A neutral Pd vacancy (site 3 of 4) in Pd3Bi in #51 (32-atom cell, Bi-rich growth conditions) was studied in GGA-PBEsol, where its defect formation enthalpy ΔHf equals 0.38 eV.

a film of NiSb(10-10) [P6_3/mmc] on Mg3Nb6O11(11-20) [P-3m1] was studied in r2SCAN+rVV10 with HSE06 band edges (remark: this method failed a lab check: a barrier's change between two metals on one substrate), where its electron Schottky barrier equals 0.590 eV and its hole Schottky barrier equals 0.591 eV.

La5BiSe4 in #71 was studied in r2SCAN+rVV10, where its elastic stiffness constant C11 equals 116 GPa, its elastic stiffness constant C12 equals 17.8 GPa, its elastic stiffness constant C13 equals 75.8 GPa, its elastic stiffness constant C22 equals 171 GPa, its elastic stiffness constant C23 equals 17.8 GPa and its elastic stiffness constant C33 equals 115 GPa.

CaCd2Cl6 in #146 was studied in r2SCAN+rVV10, where its mean net atomic charge of Ca from Bader analysis equals 1.60 e, its mean net atomic charge of Cd from Bader analysis equals 1.23 e and its mean net atomic charge of Cl from Bader analysis equals -0.68 e.

AgZnIrF6 in #163 was studied in r²SCAN, where its Ag RMS displacement per axis at 0 K equals 0.046 Å, its Zn RMS displacement per axis at 0 K equals 0.047 Å, its Ir RMS displacement per axis at 0 K equals 0.034 Å and its F RMS displacement per axis at 0 K equals 0.067 Å.

Within r2SCAN with HSE06 band edges, F on O's site in spinel ZnIn2O4 in Fd-3m is found to have a donor level (+/0) above Ev of 2.92 eV and a donor level (+/0) below Ec of 0.03 eV.

Within r2SCAN with HSE06 band edges, O-site C in cristobalite-type BAsO4 (remark: further charges may be stable) is found to have a zero-phonon line energy E_ZPL for capture of an electron by the defect with charge +1 of 4.29 eV, a relaxation energy for electron capture in charge state +1 of 1.48 eV, a mean phonon energy ħω for electron capture at q = +1 of 68 meV, an emission peak energy for radiative electron capture in charge state +1 of 2.81 eV and a PL FWHM (300 K, electron capture, initial charge +1) of 0.80 eV.

Within r²SCAN, BaNiSn in #62 is found to have an E_form of -0.48 eV atom⁻¹.

Within HSE06 with spin–orbit coupling, p-type conduction in Sr2CaO3 in #164 is found to have a Seebeck coefficient (1e+18 cm⁻³ doping, 600 K) of 786 μV/K, a Seebeck coefficient (1e+19 cm⁻³ doping, 600 K) of 588 μV/K, a Seebeck coefficient (1e+20 cm⁻³ doping, 600 K) of 392 μV/K and a Seebeck coefficient (1e+21 cm⁻³ doping, 600 K) of 213 μV/K.

Within r²SCAN, Y3Pd4 in #148 (spin-unpolarized) is found to have an E_form of -0.93 eV atom⁻¹. In experiments on Y3Pd4 (R-3), the formation enthalpy is -650 kJ/mol (by direct-synthesis calorimetry).

K4CuSi2O7 in #2 was studied in r2SCAN+U, where its minimum silicon–oxygen bond distance d_min equals 1.59 Å, its minimum copper–oxygen bond distance d_min equals 1.96 Å and its minimum potassium–oxygen bond distance d_min equals 2.65 Å.

CaMg6Zn6 in #71 was studied in r²SCAN, where its shear modulus of elasticity equals 37.0 GPa, its Young's modulus equals 90.7 GPa, its negative ratio of transverse to axial strain equals 0.23, its mass density equals 3.97 g/cm³, its bulk modulus under hydrostatic loading equals 55.1 GPa and its universal anisotropy index A^U equals 0.08.